Simulation summary

Calculations on KTO (KTaO3) (#221) (shear strain of +3.6% between the [001] and [110] directions) with rev-vdW-DF2 (remark: without LO-TO splitting) yield a highest Γ-point phonon frequency of 546 cm⁻¹. As measured, unstrained KTaO3 (Pm-3m) has a highest zone-centre phonon of 546 cm⁻¹ (single crystal, 300 K, hyper-Raman scattering).